compound  space group  case  method  result  measured
hcp Zn  P63/mmc  -  MACE-MPA-0 (machine-learned potential)  c44 17.60 GPa; Poisson's ratio (Hill) 0.322; polycrystalline P-wave velocity 3.441 km s⁻¹; shear sound speed (polycrystalline) 1.764 km s⁻¹; elastic Debye temperature θ_D 237.6 K  C44 37.8 GPa (single crystal), Poisson's ratio 0.24 (hcp, 298 K), longitudinal speed of sound 4.17 km/s (polycrystal, 293 K), transverse speed of sound 2.44 km/s (polycrystal, 295 K), Debye temperature 235 K (representative value)
diamond cubic elemental silicon  Fd-3m, No. 227  -  GGA-PBEsol  VRH shear modulus G 61.61 GPa; Hill-averaged Young's modulus 151.6 GPa; c11 156.4 GPa; c12 62.36 GPa; c44 73.83 GPa  shear modulus 64.1 GPa, Young's modulus 160 GPa (300 K, nominal value), C11 166 GPa (diamond, ultrasonic wave propagation), C12 63.9 GPa (cubic, single crystal, 298 K), C44 79.51 GPa (single crystal, 298 K, pure, ultrasonic)
GaAl2N3  P3m1  -  GGA-PBE  average volume per atom 11.2 A^3/atom  -
Zr3Si5 on Si, 1/3 Ga in plane 1, doped to 3 × 10²⁰ cm⁻³  -  -  Ours   (LDA)  work of separation W_sep 2.82 J m⁻²; depth of the Fermi level in the slab's own bands 0.0038 eV; log₁₀ of the contact resistivity for n-type doping -9.40 Ω cm²; log10 of ρ_c for the p-type contact -8.57 Ω cm²  -
Mg4CdO5  Immm  (010) surface, 6.5 Å film  GGA-PBEsol  surface IP 5.04 eV  -
barium gold phosphide Ba2AuP  Fd-3m, No. 227  -  r²SCAN  net magnetic moment μ 0.00 μB/atom  -
intermetallic Ca3PbSn2  Cmcm, No. 63  -  r²SCAN  ΔH_f -0.72 eV atom⁻¹  -
LaIrP  I41md  (110) surface, 5.8 Å film  GGA-PBE  computed band gap E_g 0.00 eV  bulk LaIrP (I41md): band gap 0 eV (a metal, no gap)